Calculated properties

r2SCAN+rVV10 with HSE06 band edges gives a silver oxide (110)/sodium iodide (100) junction an E_v(Ag2O) - E_v(NaI) of 0.70 eV and an E_c(Ag2O) - E_c(NaI) of -2.74 eV. SevenNet-0 (machine-learned potential) gives AgCuCdSiSe4 (space group I-4) (+2.4% [110] uniaxial strain) a volume of 24.9 Å^3/atom. r2SCAN+rVV10 gives C12H12Br2CdN2 (space group C2/c) a rate of change of the band gap with pressure of -43.2 meV/GPa, a calculated volume deformation potential of the band gap a_V of 0.69 eV, a calculated change in the smallest direct energy gap per unit volumetric strain of 0.53 eV and a bulk modulus of 16.0 GPa. DFT (r2SCAN) predicts that Cd3BeS4 (space group P-43m) has an effective mass of electrons of 0.22 mₑ. HSE06+D3 gives Ga12TeS11 (space group P31m) a ΔH_f of -0.72 eV atom⁻¹. r2SCAN+rVV10 gives AuSn4Te5 (space group I4/mmm) a d_NN(Au–Te) of 2.89 Å and a d_NN(Sn–Te) of 3.02 Å. DFT (r2SCAN) predicts that KCu2VS4 (space group Ama2) has a B/G of 2.16, a longitudinal sound velocity v_L of 3.62 km/s, a v_t of 1.94 km/s, an average sound velocity of 2.16 km/s, a Debye temperature θ_D of 229 K and a minimum lattice thermal conductivity of 0.53 W m-1 K-1. PET-OMAD-S (machine-learned potential) predicts that aluminum antimonide (AlSb) (space group Cm) has a ΔH_f of 0.15 eV atom⁻¹. In the lab, AlSb (F-43m) shows a formation enthalpy of -50.4 kJ/mol, or -0.2612 eV/atom (298 K, tabulated standard enthalpy). r2SCAN+rVV10 shifted to the HSE06 gap gives CsCaTaS4 (space group P21/m) a n(0) of 2.14, an electronic contribution to the dielectric constant of 4.60, a refractive index n (λ = 589 nm) of 2.25, a Δn (long-wavelength limit) of 0.058, a birefringence at a wavelength of 589 nm of 0.075 and an Abbe number of 14. HSE12s+SOC predicts that magnesium tantalate (MgTa2O6) (space group C2/m) (remark: doubtful: the cells may differ in a second way, such as a distortion that only some of them made, so their differences needn't come from the stated change) has a volume of 12.2 Å^3/atom. In experiments on MgTa2O6 (P42/mnm), the volume is 11.38 Å³/atom (diffraction). hybrid DFT (HSE06) gives Pr2O2Te (space group I4/mmm) (remark: 4f levels left out) a calculated E_gap of 2.36 eV. As measured, it has an optical gap of 2.6 eV (roughly, at an unstated temperature, from a diffuse-reflectance Tauc plot, on a powder). r2SCAN+rVV10 predicts that CaAg2F6 (space group P-1) has a one-dimensional rms displacement of Ag atoms at 298 K of 0.097 Å, a one-dimensional rms displacement of Ca atoms at 298 K of 0.094 Å and a one-dimensional rms displacement of F atoms at 298 K of 0.112 Å.